cubic RuTe2: theory against experiment

Formation energy
- calculated, DFT-PBE: -0.305 eV/atom
- calculated, r2SCAN+rVV10: -0.411 eV/atom
- calculated, PET-OMat-S (machine-learned potential): -0.32 eV/atom
- calculated, SevenNet-l3i5 (machine-learned potential): -0.349 eV/atom
- calculated, BEEF-vdW: -0.274 eV/atom
- calculated, the RPA on formation and cohesion (on PBEsol's orbitals): -0.41 eV/atom
- calculated, DFT-PBEsol: -0.357 eV/atom
- calculated, DFT-r2SCAN: -0.387 eV/atom
- calculated, PET-OMAD-S (machine-learned potential): -0.318 eV/atom
- calculated, optB86b-vdW: -0.307 eV/atom
- experiment: -179 kJ/mol, or -0.618 eV/atom (formation enthalpy, pyrite type, 298 K)
- experiment: -121.1 kJ/mol, or -0.4184 eV/atom (formation enthalpy, powder, 298.15 K, Knudsen effusion mass spectrometry at 860-1030 K)

Heat capacity at 300 K
- calculated, DFT-r2SCAN: 71.64 J/(K mol RuTe2)
- calculated, r2SCAN, quasi-harmonic to first order, at constant pressure, with the electrons' part, if any: 71.7 J/(K mol RuTe2)
- calculated, DFT (LDA): 71.31 J/(K mol RuTe2)
- calculated, PET-OMAD-S (machine-learned potential): 71.55 J/(K mol RuTe2)
- calculated, DFT-PBEsol: 71.25 J/(K mol RuTe2)
- experiment: 72.42 J/(mol K) (heat capacity, powder, 298.15 K, adiabatic calorimetry)